Th₃SnC in #63
functional: DFT (r2SCAN)
net magnetization: 0.00 Bohr magnetons per atom

hcp yttrium trihydride in #185
functional: QSGW
E_g^dir (QSGW): 1.46 eV
measured: YH3 (P63cm): optical gap = 2.66 eV (at room temperature, by optical transmission, on an epitaxial film)

Tl₂Cd₂Hf₃S₉ in #12
functional: r2SCAN+rVV10
formation enthalpy: -1.25 eV/atom

Mn2TeO6 in P42/mnm
functional: r2SCAN+rVV10
density ρ: 5.74 g cm⁻³
energy relative to competing phases: 39 meV per atom
cohesive energy E_c: 4.67 eV/atom
measured: density = 5.69 g/cm³ (trirutile, powder, 293 K, pycnometry)

Br|Ge4Si2|Br with 20×10¹² electrons per cm²
functional: DFT (r2SCAN)
Stark shift of E_g: 215 meV
t_CET: 1.69 nm

hcp La in P63/mmc
functional: DFT (PBEsol)
average volume per atom: 34.5 Å^3/atom
measured: La (Fm-3m): volume = 37.13 Å³/atom (diffraction)

W₃Ta in #131
functional: DFT (PBEsol)
K_0: 288 GPa

Cs₂AuSb in #63
functional: DFT (r2SCAN)
average volume per atom: 42.6 Å^3/atom